Calculated properties

crystal; symmetry; case; theory; result; experiment
rhombohedral Ti4NbC3N2; R-3m, no. 166; V_Nb (q = 0), 40-atom supercell, elemental reference states; GGA-PBEsol; defect formation energy 6.25 eV; -
orthorhombic Mg2GeO4; Imma, no. 74; -; r²SCAN; "electronic permittivity 3.17; ionic permittivity 6.15; refractive index 1.78; birefringence 0.087; reflectance below the gap 0.079; electronic polarisability 7.24 Å³ per formula unit"; Mg2GeO4 (spinel, Fd-3m): refractive index = 1.768 (at 589 nm)
monoclinic Ga2ThCl6; P21/c, no. 14; -; r²SCAN+rVV10; "energy above hull 129 meV/atom; cohesive energy 3.98 eV/atom; density 3.69 g/cm³; formation energy with spin-orbit coupling -1.728 eV/atom"; -
rhombohedral Li2Ca2Cu15(10-10) slab; R-3m, no. 166; -; r²SCAN; work function 3.95 eV; -
monoclinic SnSi5P6; Cm, no. 8; -; rVV10; energy of formation -0.09 eV per atom; -
orthorhombic AgF2; Immm, no. 71; -; HSE06; calculated band gap 2.69 eV; AgF2 (alpha-AgF2, Pbca): band gap = 2.2 eV (ceramic, spectroscopic ellipsometry)
BaCaS2; R-3m; -; LDA; calculated band gap 1.71 eV; -
SrNF; C2/m; -; r²SCAN; volume 15.9 Å³ per atom; -
tetragonal ordered Cd0.2Zn0.8O; I-4m2, no. 119; V_Zn, 4e site at (0, 0, 0.2), most favorable growth conditions for the defect; r²SCAN with HSE06 band edges; "formation energy with Fermi level at valence band top (charge +2) 4.08 eV; formation energy with Fermi level at valence band top (charge -2) 6.66 eV"; -
Cu2V3W(PO4)6; P1; -; r²SCAN+U; "plasma frequency 0.23 eV; rms Fermi velocity 0.24 ×10⁵ m/s; resistivity times mean free path 251 ×10⁻¹⁶ Ω m²; lowest plasma frequency 0.17 eV; highest plasma frequency 0.28 eV; resistivity times mean free path along best axis 171 ×10⁻¹⁶ Ω m²"; -
tetragonal Ag3Sn; I4/mmm, no. 139; -; r²SCAN; "reflectance (450 nm) 67 %; reflectance (550 nm) 63 %; reflectance (633 nm) 65 %; reflectance (650 nm) 66 %"; -
scheelite-type KRuO4; -; -; r²SCAN; "mean Bader charge (K) 0.90 e; mean Bader charge (Ru) 2.29 e; mean Bader charge (O) -0.80 e"; -